First-principles data

Task: estimate the r2SCAN+rVV10 result for amorphous (Al<sub>0.54</sub>B<sub>0.46</sub>)<sub>2</sub>O<sub>3</sub> (remark: a learned potential made the glass; this method failed its lab check; its conductivities tend to be low).
Answer: 100 K thermal conductivity by the Allen-Feldman (AF) method 0.428 W/mK, 150 K thermal conductivity by the Allen-Feldman (AF) method 0.631 W/mK, 200 K thermal conductivity by the Allen-Feldman (AF) method 0.783 W/mK, 250 K thermal conductivity by the Allen-Feldman (AF) method 0.896 W/mK, 400 K thermal conductivity by the Allen-Feldman (AF) method 1.09 W/mK and 500 K thermal conductivity by the Allen-Feldman (AF) method 1.16 W/mK

Task: estimate the r²SCAN result for the lanthanum iridium platinum phosphide LaIrPtP<sub>2</sub> (space group P4/nmm).
Answer: computed E<sub>gap</sub> with SO coupling 0.00 eV

Task: estimate the r2SCANh, of the electrons alone, at long wavelengths result for the barium tungsten oxide Ba<sub>3</sub>W<sub>2</sub>O<sub>9</sub> (space group R-3c).
Answer: birefringence 0.031 and RI 1.943

Q: What does r²SCAN give for PdGeF<sub>6</sub> (space group P-31c)?
A: The elastic tensor component C<sub>11</sub> is 82.1 GPa, the elastic tensor component C<sub>12</sub> is 28.3 GPa, the elastic tensor component C<sub>13</sub> is 39.3 GPa, the elastic tensor component C<sub>33</sub> is 95.9 GPa, the elastic tensor component C<sub>44</sub> is 46.5 GPa and the elastic tensor component C<sub>15</sub> is -16.3 GPa.

Task: estimate the HISS result for Sn2PtS3Se3 (space group P3m1) (-1.2% uniaxial strain along [0001]).
Answer: computed E<sub>gap</sub> 1.1 eV

Task: estimate the r²SCAN result for intermetallic ZrTiGa<sub>2</sub> (space group P4/mmm).
Answer: volume-normalised absorption cross-section of a small spherical particle in water over 400–700 nm 14 μm²/μm³ and volume-normalised absorption cross-section of a small spherical particle in water over 700–1350 nm 5.7 μm²/μm³

Task: estimate the r2SCAN+rVV10 result for BaCdW2O8 (space group I-4m2).
Answer: CBM effective mass 0.98 mₑ

Q: What does GGA-PBEsol give for the silver zinc gallium sulfide AgZn<sub>2</sub>GaS<sub>4</sub> (space group I-42m)?
A: The bulk modulus B is 76 GPa.

Q: What does r2SCAN+U+rVV10 give for the manganese chloride MnCl<sub>2</sub> (space group P-3m1)?
A: The formation energy from the elements is -1.6 eV per atom.
Experimentally, MnCl2 (R-3m) has a formation enthalpy of -112.7 kcal/mol (291 K).

Task: estimate the r²SCAN result for the strontium palladium gallium nitride Sr<sub>2</sub>PdGaN (space group P2<sub>1</sub>/m).
Answer: imaginary dielectric function ε<sub>2</sub> (interband only) at 0.5 eV 53, imaginary dielectric function ε<sub>2</sub> (interband only) at 0.75 eV 29, imaginary dielectric function ε<sub>2</sub> (interband only) at 1 eV 10, imaginary dielectric function ε<sub>2</sub> (interband only) at 1.25 eV 5.6, imaginary dielectric function ε<sub>2</sub> (interband only) at 1.5 eV 3.8 and imaginary dielectric function ε<sub>2</sub> (interband only) at 2 eV 3.0

Task: estimate the r²SCAN result for Tb2GeB2O8 (space group Pbcn) (at 300 K).
Answer: frequency below which phonons contribute 50% of κ<sub>L</sub> 59 cm⁻¹ and frequency below which phonons contribute 90% of κ<sub>L</sub> 253 cm⁻¹

Task: estimate the HSE06 with spin-orbit coupling where it matters, at 300 K result for the lead hafnium sulfide PbHfS<sub>3</sub> (space group Pnma).
Answer: HSE06 density-of-states hole mass m<sub>dh</sub> 1.25 mₑ

Q: What does GGA-PBEsol give for Zn2Cd2SSeTe2 (space group #38) (-0.8% (001) biaxial strain)?
A: The lattice constant a is 4.167 angstrom, the lattice constant b is 8.482 angstrom, the c is 12.19 angstrom, the mass per unit volume is 5.566 g/cm³, the mean NN distance is 2.504 angstrom and the shortest S–neighbor distance in the first coordination shell is 2.412 angstrom.

Task: estimate the LDA result for intermetallic Zr<sub>2</sub>ScAl<sub>9</sub> (space group P-3m1).
Answer: density of states within about 0.4 eV of the Fermi energy 0.359 states/eV per atom and energy relative to the composition-weighted average of ScAl<sub>3</sub> and ZrAl<sub>3</sub> in their Pm-3m forms -1.07 meV per atom

Q: What does HSE give for the titanium niobium nitride TiNbN (space group P4/nmm)?
A: The formation energy from the elements is -1.2 eV per atom.

Task: estimate the optB88-vdW result for the niobium sulfide NbS<sub>2</sub> (space group R-3m).
Answer: softest optical mode frequency at q = 0 (negative if unstable) 201.9 cm⁻¹

Task: estimate the r²SCAN result for intermetallic Mg<sub>3</sub>Hf<sub>2</sub>In<sub>3</sub> (space group Pmmm).
Answer: elastic tensor component C<sub>44</sub> 57.8 GPa, elastic tensor component C<sub>55</sub> 59.6 GPa and elastic tensor component C<sub>66</sub> 58.6 GPa

Task: estimate the HSE result for Cu3TeS3F (space group R3m).
Answer: high-frequency dielectric constant 7.13, RI 2.67, birefringence 0.460, R (below E<sub>g</sub>) 0.207 and electronic polarisability 23.7 Å³ per formula unit

Q: What does GGA-PBEsol give for MgGa2HfN4 (space group P2/m) (on the lattice of MgSc2HfN4)?
A: The computed E<sub>gap</sub> is 1.5 eV.

Q: What does r²SCAN give for PtCu4Au3 (space group I4/mmm) (remark: metallic, and in good metals electrons carry most of the heat)?
A: The B/G ratio is 3.37, the longitudinal sound velocity is 3.97 km/s, the sound velocity v<sub>T</sub> (shear mode) is 1.83 km/s, the Debye velocity is 2.06 km/s, the Debye characteristic temperature is 254 K and the minimum phonon thermal conductivity is 0.72 W/mK.

Task: estimate the r²SCAN result for the Mössbauer hyperfine parameters of 119Sn in intermetallic SrRhPtSn<sub>2</sub> (space group P4/nmm).
Answer: mean IS (vs. CaSnO<sub>3</sub> or SnO<sub>2</sub>) 1.70 mm/s

Task: estimate the rVV10 result for Hf<sub>4</sub>NbS<sub>8</sub>Te<sub>2</sub> (space group P3m1).
Answer: density of states within about 0.4 eV of the Fermi energy 0.317 states/eV per atom

Q: What does r²SCAN give for intermetallic VRhIr (space group Cmcm)?
A: The formation energy from the elements is -0.4 eV per atom.

Q: What does r²SCAN give for Sr2SnGe (space group Amm2)?
A: The DOS at the Fermi level is 0.32 per eV per atom.

Task: estimate the GGA-PBEsol result for the silver cadmium thallium sulfide AgCd<sub>2</sub>TlS<sub>4</sub> (space group I-42m).
Answer: formation energy from the elements -0.4 eV per atom

Task: estimate the r²SCAN result for intermetallic Ti<sub>2</sub>Mn<sub>3</sub>Co (space group R-3m).
Answer: Ti 3d PDOS at E<sub>F</sub> (states/eV/Ti atom) 0.53, Mn 3d PDOS at E<sub>F</sub> (states/eV/Mn atom) 0.70 and Co 3d PDOS at E<sub>F</sub> (states/eV/Co atom) 0.56

Q: What does BLYP give for AlB2-type MgB2 (space group P6/mmm)?
A: The formation energy from the elements is -0.2 eV per atom.
Experiment gives it a formation enthalpy of -55.66 kJ/mol (calorimetry).

Task: estimate the r²SCAN result for PdAs<sub>2</sub>O<sub>6</sub> (space group P-31m).
Answer: bulk modulus B 167 GPa

Q: What does r²SCAN give for LaUPu2O8 (space group Pmmm)?
A: The nearest-neighbour bond length d(U–O) is 2.18 angstrom, the nearest-neighbour bond length d(Pu–O) is 2.29 angstrom and the nearest-neighbour bond length d(La–O) is 2.45 angstrom.

Task: estimate the a learned potential result for amorphous germanium-silicon-antimony-selenium-sulfur (14 at.% Ge, 20 at.% Si, 10 at.% Sb, 10.1 at.% Se and 45.9 at.% S).
Answer: ρ<sub>mass</sub> 2.778 g/cm³, total atomic number density 33.032 atoms/nm³ and average coordination number 2.793

Q: What does HSE give for the copper indium aluminum selenide Cu<sub>2</sub>InAlSe<sub>4</sub> (space group I-4)?
A: The cell volume per atom is 23 Å³ per atom.

Q: What does r2SCAN0 give for Cs2Ge4O9 (space group P212121)?
A: The computed E<sub>gap</sub> is 6.0 eV.